crystal & space group & case & method & result & lab value \\
\hline
orthorhombic ZrTi$_3$O$_8$ & C222 & - & DFT-PBEsol & mean linear thermal expansivity at 300 K 5.293 ppm/°C; average Grüneisen parameter at 300 K 1.118; Cp (300 K) 227.2 J/(mol K); entropy at 298.15 K 218.9 J/(mol K) & - \\
trigonal SrGaSnH & P3m1 & - & PET-OMAD-S (machine-learned potential) & lowest q = 0 optical phonon frequency ν$_{opt}$ (minus sign if imaginary) 107.0 cm^-1; mean linear thermal expansivity at 300 K 17.62 ppm/°C; linear thermal expansivity normal to the c-axis at 300 K 13.99 ppm/°C; linear thermal expansion coefficient parallel to the c axis at 300 K 24.89 ppm/°C; average Grüneisen parameter at 300 K 1.310; Cp (300 K) 82.12 J/(mol K) & - \\
hexagonal KLiO & P6$_3$/mmc & - & r2SCAN, harmonic & upper bound over lower bound of the lowest forbidden phonon frequency range (DFT-r2SCAN, 1 if there is none) 1.05; r2SCAN zero-point vibrational energy 52.2 meV atom⁻¹; lattice vibrational entropy (r2SCAN, T = 298 K) 71.1 J/(mol K) & - \\
tetragonal hafnium silicon selenide (HfSiSe) & P4/nmm & - & PBEsol, harmonic & PBEsol first phonon gap edge ratio (upper/lower, 1 if gapless) 1; phonon zero-point energy (ZPE) with the PBEsol functional 38.1 meV atom⁻¹; harmonic lattice entropy at 298 K from PBEsol phonons 86.7 J/(mol K) & - \\
tetragonal Be$_2$TeSe & P-4m2 & - & PET-OMAD-S (machine-learned potential) & mean linear thermal expansivity at 300 K 7.737 ppm/°C; average Grüneisen parameter at 300 K 0.896; Cp (300 K) 81.60 J/(mol K); entropy at 298.15 K 98.20 J/(mol K) & - \\
TlYTe2 & R-3m & - & PET-OMAD-S (machine-learned potential) & entropy at 298.15 K 200.48 J/(mol K) & - \\
tetragonal LuPd$_2$Ge$_2$ & I4/mmm & element: Ge & PBEsol, harmonic, at constant volume & constant-volume heat capacity at 298 K (PBEsol, harmonic approximation) 119.0 J/(mol K) & - \\
Ir2BeGa & Fm-3m & - & PBEsol, harmonic & PBEsol first phonon gap edge ratio (upper/lower, 1 if gapless) 1.28; phonon zero-point energy (ZPE) with the PBEsol functional 39.0 meV atom⁻¹; harmonic lattice entropy at 298 K from PBEsol phonons 117.2 J/(mol K); constant-volume heat capacity at 298 K (PBEsol, harmonic approximation) 90.4 J/(mol K) & - \\
CuCrO2 & R-3m & - & a learned potential, quasi-harmonic to first order, at constant pressure, on a structure that the potential relaxed and DFT didn't & heat capacity at constant pressure at 300 K by a learned potential 74.4 J/(mol K) & heat capacity 76.52 J/(mol K) (powder, 298.15 K, DSC and drop calorimetry) \\
tetragonal BaPbW$_2$O$_8$ & I-4 & - & DFT-PBEsol & average high-frequency dielectric constant 4.294; mean linear thermal expansivity at 300 K 14.88 ppm/°C; average Grüneisen parameter at 300 K 1.450; Cp (300 K) 239.2 J/(mol K); entropy at 298.15 K 324.2 J/(mol K); polarization-averaged long-wavelength refractive index 2.072 & - \\
CaFe2O4-type BaHo$_2$O$_4$ & - & - & r2SCAN, quasi-harmonic to first order, at constant pressure, with the electrons' part, if any & constant-pressure heat capacity C$_p$ at 300 K computed with the r2SCAN functional 151.2 J/(mol K) & - \\
monoclinic lanthanum tantalate (LaTaO$_4$) & C2/c & - & r2SCAN, quasi-harmonic to first order, at constant pressure, with the electrons' part, if any & constant-pressure heat capacity C$_p$ at 300 K computed with the r2SCAN functional 118.2 J/(mol K) & - \\
LuNiSi3 & Cmmm & element: Ni & r2SCAN, harmonic, at constant volume & C$_v$ (r2SCAN, harmonic, T = 298 K) 108.5 J/(mol K) & - \\
tetragonal CsAgCl$_2$ & I-4m2 & temperature: 300 & self-consistent phonons (a learned potential corrected by r2SCAN+rVV10, on DFT's structure as the potential relaxed it when warm) & S$_{vib}$ (300 K, SCPH, r2SCAN-corrected MLIP) 190.4 J/(mol K); dynamical stabilization temperature (SCPH, r2SCAN-corrected potential) 0.0 K & - \\
cubic Zn$_4$SeS$_3$ & P-43m & - & PET-OMAD-S (machine-learned potential) & mean linear thermal expansivity at 300 K 6.743 ppm/°C; average Grüneisen parameter at 300 K 0.769; Cp (300 K) 183.44 J/(mol K); entropy at 298.15 K 249.04 J/(mol K) & - \\
tetragonal AlBAs$_2$ & P-4m2 & - & DFT-PBEsol & entropy at 298.15 K 90.60 J/(mol K) & - \\